Simulation summary

* MgZr3Tc2 intermetallic in Fd-3m, no. 227: r2SCAN net magnetic moment 0.00 μB per atom
* Tl3Mn2CrTe6 in C2/m: r²SCAN+rVV10 net magnetic moment 0.95 μB per atom
* LiAg3In in P21/m: r2SCAN net magnetic moment 0.00 μB per atom
* bismuth pyrotitanate (Bi2Ti2O7) in P41212, no. 92: r2SCAN net magnetic moment 0.00 μB per atom
* Co2MnGa intermetallic in P4/mmm, no. 123: r2SCAN net magnetic moment 1.11 μB per atom [measured: Co2MnGa (L21, Fm-3m): saturation moment per atom 1.01 μB (spontaneous magnetisation at 4.2 or 5 K)]
* cesium plutonyl chloride (Cs2PuO2Cl4) in C2/m, no. 12: r2SCAN net magnetic moment 0.22 μB per atom
* U2NiZnSn2 intermetallic in P-6m2, no. 187, under biaxial strain of +2% in the (0001) plane: WC net magnetic moment 0.88 μB per atom
* rubidium platinum uranium telluride RbPtUTe3 in Cmcm, no. 63: r²SCAN+rVV10 net magnetic moment 0.00 μB per atom
* C8H12N6NiO2S2 in P21/c, no. 14: r²SCAN+rVV10 net magnetic moment 0.00 μB per atom
* strontium zirconium silicide SrZrSi in Pmmn, no. 59: r2SCAN (remark: the magnetic order is undecided) net magnetic moment 0.04 μB per atom
* CeCoGa intermetallic in C2/m, no. 12: r2SCAN net magnetic moment 0.00 μB per atom
* W3TaTi22Sc7N33 in P1, no. 1: r2SCAN net magnetic moment 0.00 μB per atom
* WIr2Zn intermetallic in Pmm2, no. 25: r2SCAN net magnetic moment 0.00 μB per atom
* chromium gallium nitride Cr3GaN in Cmcm, no. 63, cell parameters taken from Ti3GaN: HSE06 net magnetic moment 2.13 μB per atom
* cerium palladium selenide CePd3Se4 in Pm-3n, no. 223: r2SCAN (remark: the magnetic order is undecided) net magnetic moment 0.11 μB per atom
* radium vanadium fluoride Ra2VF6 in P21/c, no. 14: r²SCAN+U net magnetic moment 0.33 μB per atom
* hcp nickel in P63/mmc, no. 194: LDA net magnetic moment 0.60 μB per atom [measured: Ni (fcc, Fm-3m): saturation moment per atom 0.6 μB]
* barium orthotitanate (Ba2TiO4) in Fmm2, no. 42: r2SCAN net magnetic moment 0.00 μB per atom
* Hf3Co2 intermetallic in Immm, no. 71: r2SCAN net magnetic moment 0.00 μB per atom
* TbCu4Ga intermetallic in Cmmm, no. 65: r2SCAN (remark: 4f moments left out) net magnetic moment 0.00 μB per atom
* potassium plutonium chloride K3PuCl6 in R-3, no. 148: r²SCAN+U net magnetic moment 0.50 μB per atom
* BePt7S8O32 in P-1, no. 2: HSE06 net magnetic moment 0.00 μB per atom
* TiNb2Mn3 intermetallic in P4/mmm, no. 123, under uniaxial strain of -0.5% in the [100] direction: r²SCAN+rVV10 net magnetic moment 0.08 μB per atom
* MgHf3Pt2 intermetallic in Fd-3m, no. 227: r2SCAN net magnetic moment 0.00 μB per atom
* U4Tc7Si6 in Im-3m: r2SCAN net magnetic moment 0.16 μB per atom
* magnesium vanadium fluoride MgV2F12 in I-42d, no. 122: PBE+U net magnetic moment 0.00 μB per atom
* MnCo3 intermetallic in P63/mmc, no. 194: r2SCAN net magnetic moment 2.20 μB per atom [measured: Co0.75Mn0.25 (alloy, Fm-3m): saturation moment per atom 0.5 μB (magnetisation)]
* rubidium copper iron bromide RbCuFe2Br8 in C2/m, no. 12: r²SCAN+U+rVV10 net magnetic moment 0.00 μB per atom
* MnFe2Rh intermetallic in F-43m, no. 216: r2SCAN net magnetic moment 2.58 μB per atom
* C14H10O6U in C2/m, no. 12: r²SCAN+rVV10 net magnetic moment 0.00 μB per atom
* Eu2PBr in R-3m, no. 166, +2% strain along [11-20], no Poisson relaxation: PBEsol net magnetic moment 3.48 μB per atom
* Fe2La2O3S2 in I4/mmm, no. 139, under uniaxial strain of +2.4% in the [110] direction: PBEsol net magnetic moment 0.86 μB per atom